YTlSe3 in R3m / rev-vdW-DF2 / theoretical smallest direct gap 0.522 eV
C₂H₆N₁₀O₂ in P-1 / GW (G₀W₀@HSE06) / theoretical smallest direct gap 6.478 eV
zinc-blende GaSb, (110)-plane biaxial strain: +3% / HSE06 hybrid DFT (remark: doubtful: the result may have an error that comes from the set-up or the analysis) / theoretical smallest direct gap 0.257 eV / energy relative to the unstrained cell 20.52 meV/atom / mean in-plane stress, positive in tension 3.912 GPa [experiment: unstrained GaSb (sphalerite, F-43m): band gap = 0.7 eV]
ICl₃ in P-1, at 2 GPa / HISS / theoretical smallest direct gap 3.250 eV
BiF₂Cl(001) surface in Cmcm, 7.2 Å thick / HSE06 hybrid DFT / theoretical smallest direct gap 4.727 eV
ordered AgBr₀.₅I₀.₅ in P4/mmm / r²SCAN0 / theoretical smallest direct gap 4.547 eV
brookite TiO₂ in Pbca, +2.25% [100]/[001] shear strain / GFN1-xTB (tight binding) / theoretical smallest direct gap 2.122 eV [experiment: unstrained TiO2 (brookite, Pbca): band gap = 3.2 eV (approximate)]
TlAlO₂ in Ima2 / HSE06 hybrid DFT / theoretical smallest direct gap 3.818 eV
WMo2S2Se4 in Cm, -3.6% biaxial strain in the (001) plane / PBE0 / theoretical smallest direct gap 2.608 eV
B3N2P in I-4m2, -1.5% biaxial strain in the (110) plane / DFT-LDA / theoretical smallest direct gap 1.472 eV
Na₂La₄Ta₂S₁₁O in P1 / HSE06 hybrid DFT / theoretical smallest direct gap 2.406 eV
ordered Sn₀.₁Ge₀.₃Si₀.₆ in R3m / HSE06 hybrid DFT / theoretical smallest direct gap 0.857 eV / hole mass (harmonic mean over directions) 0.197 m_e
CaGeIn₄Se₈ in R3m, in the CaGeIn₄S₈ lattice / HSE06 hybrid DFT (remark: doubtful: a control may not isolate what it is meant to, or may not be quite as described) / theoretical smallest direct gap 1.079 eV
tetradymite (Bi₂Te₂S), +4.5% [1-100]/[0001] shear strain / M06-SX / theoretical smallest direct gap 0.807 eV [experiment: unstrained Bi2Te2S (R-3m): band gap = 0.22 eV (polycrystal, from the Seebeck coefficient against temperature)]
Li₂CdSiSe₄ in I-4, -1.6% uniaxial deformation along [100] / HSE06 hybrid DFT / theoretical smallest direct gap 3.455 eV / energy relative to the unstrained cell 0.593 meV/atom / uniaxial stress, positive in tension -0.481 GPa
PbSnO₃ in R-3, at 3 GPa / DFT (PBEsol) / theoretical smallest direct gap 2.582 eV [experiment: PbSnO3 (Fd-3m) at ambient pressure: band gap = 2.8 eV (powder, UV-vis diffuse reflectance)]